Calculated properties

When orthorhombic KGe2N3 (Cmc21) is calculated with r2SCAN meta-GGA, the crystal density is 4.80 g/cc, the energy above the convex hull of competing phases is -69 meV/atom and the cohesive energy is 4.09 eV/atom.
We ran r2SCAN meta-GGA on tetragonal CaSn (P4/mmm) and found that its crystal density is 4.76 g/cc, its energy above the convex hull of competing phases is 63 meV/atom, its cohesive energy is 3.36 eV/atom and its DOS at the Fermi level is 0.30 per eV per atom.
We ran r2SCAN meta-GGA on hexagonal ScIr3B2 (P6/mmm) and found that its crystal density is 13.85 g/cc, its cohesive energy is 6.98 eV/atom and its DOS at the Fermi level is 0.15 per eV per atom.
Experiment gives ZnSiO3 (C2/c) a volume of 11.05 Å³/atom (diffraction). When ilmenite-type ZnSiO3 (R-3) is calculated with PET-OMAD-S (machine-learned potential), the volume per atom is 9 Å3/atom.